Simulation summary

crystal & space group & case & method & result & measured \\
\hline
KNiPO$_{4}$·3H$_{2}$O & P3 & - & r2SCAN+U+rVV10 & calculated density 2.98 g/cm3; E$_{compound}$ − E$_{competing}$ phases 35 meV per atom & - \\
CaNi$_{2}$GeSi & I4mm & - & r2SCAN & calculated density 5.46 g/cm3; E$_{compound}$ − E$_{competing}$ phases 14 meV per atom; atomization energy per atom 4.59 eV/atom; D(E$_{F}$) 0.56 per eV per atom & - \\
NaFe$_{2}$O$_{3}$ & C2/m & - & r2SCAN+U & maximum local magnetic moment 3.91 Bohr magnetons; μ$_{0M}$ 0.18 T; ferromagnetic stabilization energy relative to the lowest competing magnetic order -57 meV per magnetic atom & - \\
NaAlSi$_{3}$O$_{8}$ & C2 & - & r2SCAN & calculated density 2.35 g/cm3; E$_{compound}$ − E$_{competing}$ phases 21 meV per atom; atomization energy per atom 6.18 eV/atom & NaAlSi3O8 (albite, P-1): density 2630 kg/m³, or 2.63 g/cm³ (298 K) \\
HfZrC2 & P4/mmm & - & PBEsol & lowest optical phonon frequency at Γ (imaginary shown as negative) 185.7 cm-1; basal-plane ρ$_{e}$-ph at 300 K 15.79 μΩ-cm; c-axis electron-phonon resistivity at 300 K 15.63 μΩ-cm; electron-phonon mass enhancement parameter λ 0.175; 300 K electron mean free path 22.45 nm & - \\
LiCaGe$_{2}$ & Pnma & - & r2SCAN+rVV10 & largest principal value of ω$_{p}$ 3.79 eV; plasma frequency anisotropy ω$_{p}$,max/ω$_{p}$,mid 1.7 & - \\
BiHg$_{3}$I$_{3}$ & P31m & - & r2SCAN+rVV10 & calculated electronic band gap 0.98 eV & - \\
gadolinium chromate(V) zircon & - & - & r2SCAN+U & μ$_{0M}$ 1.14 T; ferromagnetic stabilization energy relative to the lowest competing magnetic order 2 meV per magnetic atom & saturation moment per atom 1.312 μB (powder, 4 K, SQUID magnetometry at 9 T) \\
ScSbSeTe$_{2}$ & R3m & two-dimensional (2D) nanosheet, 1-layer-thick film & PBE+D3(BJ) & cleavage energy 0.50 J/m^2 & - \\
Mo$_{3}$Ni & Pm-3m & - & PBE & D(E) averaged from about 0.2 eV below to about 0.2 eV above E$_{F}$ 0.860 states/eV per atom; Fermi-surface average of v$_{F}$ 5.040 10⁵ m/s & - \\
TlSrLaCuO$_{5}$ & Aem2 & - & r2SCAN & V/N 14.0 Å3/atom & - \\
Ca3Fe2Ge3O12 & Ia-3d & - & r2SCAN+U & maximum local magnetic moment 4.06 Bohr magnetons; μ$_{0M}$ 0.00 T; ferromagnetic stabilization energy relative to the lowest competing magnetic order -8 meV per magnetic atom & - \\
metaboric acid & Pna2$_{1}$ & - & r2SCAN+rVV10 & V/N 6.7 Å3/atom & HBO2 (P21/c): volume 8.79 Å³/atom (183 K, diffraction) \\
rhodochrosite (manganous carbonate) & R-3c & - & r2SCAN+U & energy by which the lowest altermagnetic ordering is favored over its best non-AM competitor 3.5 meV per magnetic atom & - \\
CoNiSi$_{4}$ & Pmmn & - & PBEsol & unit-cell parameter a 3.763 Å; b-axis lattice constant 5.339 Å; unit-cell parameter c 7.556 Å & - \\
titanium(II) fluoride & Fm-3m & - & revPBE & net magnetic moment μ 0.67 μ_B/atom & - \\
MoTi2N3 & I4/mmm & - & PBEsol & D(E) averaged from about 0.2 eV below to about 0.2 eV above E$_{F}$ 0.499 states/eV per atom; modulus of rigidity (Hill average) 148.0 GPa; Hill Young's modulus E$_{H}$ 385.0 GPa; stiffness matrix element C11 520.8 GPa; stiffness matrix element C12 306.8 GPa; stiffness matrix element C13 141.1 GPa & - \\
LiPdH & P4/mmm & - & PBEsol & V/N 9.7 Å3/atom & - \\
CaZn$_{2}$N$_{2}$ & P-3m1 & - & r2SCAN & calculated density 5.39 g/cm3; E$_{compound}$ − E$_{competing}$ phases -96 meV per atom; atomization energy per atom 3.47 eV/atom & - \\
Cs$_{6}$MgP$_{2}$Te & R-3m & - & PBE & calculated density 3.29 g/cm3; E$_{compound}$ − E$_{competing}$ phases 47 meV per atom; atomization energy per atom 2.06 eV/atom & - \\
RbLiTe & P4/nmm & - & HSE06 & calculated E$_{g}$ (direct) 3.20 eV & - \\
CsNa$_{2}$ & Imma & - & r2SCAN & r2SCAN resistivity of a square wire of width 8 nm at 300 K 74.0 μΩ-cm & - \\
LaFeBeB & Pc & - & r2SCAN+rVV10 & calculated density 5.93 g/cm3; E$_{compound}$ − E$_{competing}$ phases 256 meV per atom; atomization energy per atom 4.86 eV/atom; D(E$_{F}$) 0.60 per eV per atom & - \\
stannite Cu$_{2}$HgGeS$_{4}$ & I-42m & - & HSE06 & calculated electronic band gap 1.12 eV & Cu2HgGeS4 (high-temperature orthorhombic, Pmn21): band gap 1.6 eV \\